Simulation summary

Cu$_{23}$PtY$_{6}$Zn$_{6}$ (P3m1) by GGA-PBEsol -> theoretical band-gap energy 0.0 eV
cotunnite (lead(II) chloride) (Pnma), structure relaxed with r2SCAN+rVV10 by HISS -> theoretical band-gap energy 5.2 eV; vs experimental value: band gap = 4.86 eV (probably a direct gap, at an unstated temperature, from optical spectra, on microcrystals embedded in NaCl)
Cu$_{2}$MgO$_{4}$Si (Pmn2$_{1}$) by HSE -> theoretical band-gap energy 2.3 eV
LiRhTe$_{2}$ (R$\bar{3}$m) by PBEsol0 -> theoretical band-gap energy 1.0 eV
MoS$_{1.25}$Se$_{0.75}$ (P6$_{3}$/mmc), random alloy by HSE -> theoretical band-gap energy 1.5 eV
BaCuSe$_{4}$Te$_{2}$ (I$\bar{4}$2m) by r2SCAN+rVV10 -> theoretical band-gap energy 0.0 eV
F$_{7}$Tl$_{3}$W (R3m) by HSE -> theoretical band-gap energy 1.3 eV
OZr$_{3}$ (P6$_{3}$22) by LAK -> theoretical band-gap energy 0.0 eV
Cu$_{2}$GeHgSSeTe$_{2}$ (Cm) by HSE (remark: doubtful) -> theoretical band-gap energy 0.5 eV
PSc$_{4}$Te$_{4}$ (I4/m) by rSCAN -> theoretical band-gap energy 0.0 eV
CmHP$_{4}$O$_{12}$ (P$\bar{1}$) by r²SCAN -> theoretical band-gap energy 4.7 eV
Bi$_{3}$NaO$_{10}$P$_{2}$ (P1) by HSE -> theoretical band-gap energy 4.6 eV
Cl$_{8}$Pb$_{3}$Ra (Pm$\bar{3}$m) by HSE -> theoretical band-gap energy 4.3 eV
Cr$_{15}$MoO$_{88}$Ta$_{16}$ (R3m) by HSE -> theoretical band-gap energy 3.2 eV
HfN$_{6}$Sc$_{3}$Zr$_{2}$ (C2/m) by r²SCAN -> theoretical band-gap energy 0.0 eV
Cs$_{2}$S$_{4}$TiZn (Fddd) by HSE -> theoretical band-gap energy 3.5 eV
As$_{2}$Ba$_{3}$In$_{2}$P$_{2}$ (Cm), (001)-plane biaxial strain: +1.5% by GW (G0W0 from r2SCAN) -> theoretical band-gap energy 0.7 eV
BaCu2O3 (Fddd) by r2SCAN+U -> theoretical band-gap energy 1.5 eV
La4S2TeSeH4 (C2/m) by M06-SX -> theoretical band-gap energy 2.9 eV
Hf$_{5}$Zn (P4/mmm) by optB88-vdW -> theoretical band-gap energy 0.0 eV
InGaCuO4 (R3m) by HSE (remark: doubtful) -> theoretical band-gap energy 1.1 eV
BaF$_{5}$Ga (P2$_{1}$2$_{1}$2$_{1}$) by HSE -> theoretical band-gap energy 8.6 eV
Ag$_{2}$At$_{6}$InLi$_{3}$ (P31m) by DD-RSH-CAM -> theoretical band-gap energy 3.6 eV
silver dicyanamide (AgC$_{2}$N$_{3}$) (Pnma), (100)-plane biaxial strain: +2.4% by HSE -> theoretical band-gap energy 4.9 eV